DFT results

HISS predicts that ErCu4Zn [F-43m] has a calculated bandgap of 0.00 eV.
r²SCAN+U predicts that Co3(AsO4)2 [Cmce] has a calculated bandgap of 2.59 eV.
PBEsol+DMFT predicts that CaRuO<sub>4</sub> [I4<sub>1</sub>/a] (+0.5% biaxial strain in the (001) plane) has a calculated bandgap of 0.28 eV.
hybrid DFT (HSE06) predicts that CeTm3S6 [P21/m] (remark: 4f levels left out) has a calculated bandgap of 1.81 eV.
DFT (PBEsol) gives Hg<sub>2</sub>MgSeTe<sub>2</sub> [P3m1] (on the lattice of Hg2CdSeTe2) a calculated bandgap of 0.00 eV.
hybrid DFT (HSE06) gives Ruddlesden-Popper Sr<sub>3</sub>Fe<sub>2</sub>O<sub>6</sub> (remark: not the ground state; doubtful) a calculated bandgap of 1.26 eV.
hybrid DFT (HSE06) predicts that Rb<sub>3</sub>Bi<sub>3</sub>SnS<sub>8</sub> [R-3m] has a calculated bandgap of 1.87 eV.
LAK gives lanthanum iron oxide perovskite [Pnma] a calculated bandgap of 2.17 eV.
DD-r²SCANH predicts that RaTiO3 [Pm-3m] (on the lattice of RaHfO3) has a calculated bandgap of 2.97 eV.
hybrid DFT (HSE06) gives Ba2Cu2O3 [C2/m] a calculated bandgap of 3.53 eV.
G₀W₀@r²SCAN predicts that orthorhombic strontium hafnium oxide [Pnma] (on the r2SCAN structure) has a calculated bandgap of 6.54 eV. In the lab, SrHfO3 (Pnma) shows a band gap of 6.1 eV (film, spectroscopic ellipsometry).
hybrid DFT (HSE06) gives CsLiLa<sub>2</sub>Th<sub>5</sub>Sb<sub>8</sub> [P3m1] a calculated bandgap of 0.00 eV.